DFT results

Q: What does Boltzmann equation in r2SCAN give for CsTa(PO4)2 (space group #148) (temperature: 300)?
A: The mean lattice thermal conductivity in r2SCAN at 300 K is 1.49 W/(m K), the lattice thermal conductivity in its worst direction at 300 K by the Boltzmann equation in r2SCAN is 0.70 W/(m K), the ratio of the best direction's lattice thermal conductivity to the worst's at 300 K by the Boltzmann equation in r2SCAN is 2.69, the mean width of the phonons, as a share of their frequency, at 300 K by the Boltzmann equation in r2SCAN is 3.5 % and the share of the lattice thermal conductivity that is tunnelling between modes at 300 K by the Boltzmann equation in r2SCAN is 13 %.

Task: estimate the Boltzmann equation in r2SCAN result for LiRhS2 (space group #164).
Answer: mean lattice thermal conductivity in r2SCAN at 300 K 10.4 W/(m K)

Task: estimate the Boltzmann equation in r2SCAN result for zircon-type yttrium orthovanadate (temperature: 300).
Answer: mean lattice thermal conductivity in r2SCAN at 300 K 9.2 W/(m K), lattice thermal conductivity in its worst direction at 300 K by the Boltzmann equation in r2SCAN 8.08 W/(m K), ratio of the best direction's lattice thermal conductivity to the worst's at 300 K by the Boltzmann equation in r2SCAN 1.42, mean width of the phonons, as a share of their frequency, at 300 K by the Boltzmann equation in r2SCAN 1.9 % and share of the lattice thermal conductivity that is tunnelling between modes at 300 K by the Boltzmann equation in r2SCAN 5 %
Measurements on it find a thermal conductivity of 8.9 W/(m K) (in the basal plane, 295 K, quasi-one-dimensional flash method).

Task: estimate the Boltzmann equation in r2SCAN result for Mg2PbP2 (space group P-3m1) (temperature: 300).
Answer: mean lattice thermal conductivity in r2SCAN at 300 K 1.72 W/(m K), lattice thermal conductivity in its worst direction at 300 K by the Boltzmann equation in r2SCAN 1.27 W/(m K), ratio of the best direction's lattice thermal conductivity to the worst's at 300 K by the Boltzmann equation in r2SCAN 1.54, mean width of the phonons, as a share of their frequency, at 300 K by the Boltzmann equation in r2SCAN 3.3 % and share of the lattice thermal conductivity that is tunnelling between modes at 300 K by the Boltzmann equation in r2SCAN 8 %

Task: estimate the Boltzmann equation in r2SCAN result for LaPa3O9 (space group #156) (temperature: 300).
Answer: mean lattice thermal conductivity in r2SCAN at 300 K 4.8 W/(m K)

Task: estimate the Boltzmann equation in r2SCAN result for Cs2RbSbO3 (space group P213) (temperature: 300).
Answer: mean lattice thermal conductivity in r2SCAN at 300 K 0.57 W/(m K), lattice thermal conductivity in its worst direction at 300 K by the Boltzmann equation in r2SCAN 0.57 W/(m K), ratio of the best direction's lattice thermal conductivity to the worst's at 300 K by the Boltzmann equation in r2SCAN 1.00, mean width of the phonons, as a share of their frequency, at 300 K by the Boltzmann equation in r2SCAN 7.3 % and share of the lattice thermal conductivity that is tunnelling between modes at 300 K by the Boltzmann equation in r2SCAN 33 %

Task: estimate the Boltzmann equation in r2SCAN result for Li5TiN3 (space group #44) (temperature: 300).
Answer: mean lattice thermal conductivity in r2SCAN at 300 K 8.3 W/(m K), lattice thermal conductivity in its worst direction at 300 K by the Boltzmann equation in r2SCAN 6.98 W/(m K), ratio of the best direction's lattice thermal conductivity to the worst's at 300 K by the Boltzmann equation in r2SCAN 1.33, mean width of the phonons, as a share of their frequency, at 300 K by the Boltzmann equation in r2SCAN 3.2 % and share of the lattice thermal conductivity that is tunnelling between modes at 300 K by the Boltzmann equation in r2SCAN 9 %

Task: estimate the Boltzmann equation in r2SCAN result for Na3VO4 (sodium orthovanadate) (space group #215) (temperature: 300).
Answer: mean lattice thermal conductivity in r2SCAN at 300 K 6.8 W/(m K)

Task: estimate the Boltzmann equation in r2SCAN result for alpha-PbO2-type zinc fluoride (temperature: 300).
Answer: mean lattice thermal conductivity in r2SCAN at 300 K 5.22 W/(m K)

Task: estimate the Boltzmann equation in r2SCAN result for Y2O3 (yttrium oxide) (space group #167) (temperature: 300).
Answer: mean lattice thermal conductivity in r2SCAN at 300 K 13.3 W/(m K), lattice thermal conductivity in its worst direction at 300 K by the Boltzmann equation in r2SCAN 12.58 W/(m K), ratio of the best direction's lattice thermal conductivity to the worst's at 300 K by the Boltzmann equation in r2SCAN 1.09, mean width of the phonons, as a share of their frequency, at 300 K by the Boltzmann equation in r2SCAN 1.6 % and share of the lattice thermal conductivity that is tunnelling between modes at 300 K by the Boltzmann equation in r2SCAN 2 %
Experimentally, Y2O3 (cubic, Ia-3) has a thermal conductivity of 13.5 W/(m K) (single crystal, 300 K).

Task: estimate the Boltzmann equation in r2SCAN result for pyrochlore Pb2Nd2O7 (temperature: 300).
Answer: mean lattice thermal conductivity in r2SCAN at 300 K 6.36 W/(m K), lattice thermal conductivity in its worst direction at 300 K by the Boltzmann equation in r2SCAN 6.36 W/(m K), ratio of the best direction's lattice thermal conductivity to the worst's at 300 K by the Boltzmann equation in r2SCAN 1.00, mean width of the phonons, as a share of their frequency, in r2SCAN at 300 K 3.5 % and share of the lattice thermal conductivity that is tunnelling between modes at 300 K by the Boltzmann equation in r2SCAN 8 %

Task: estimate the Boltzmann equation in r2SCAN result for Li3WO3N (space group #186) (temperature: 300).
Answer: mean lattice thermal conductivity in r2SCAN at 300 K 12.5 W/(m K), lattice thermal conductivity in its worst direction at 300 K by the Boltzmann equation in r2SCAN 10.10 W/(m K), ratio of the best direction's lattice thermal conductivity to the worst's at 300 K by the Boltzmann equation in r2SCAN 1.73, mean width of the phonons, as a share of their frequency, at 300 K by the Boltzmann equation in r2SCAN 1.5 % and share of the lattice thermal conductivity that is tunnelling between modes at 300 K by the Boltzmann equation in r2SCAN 3 %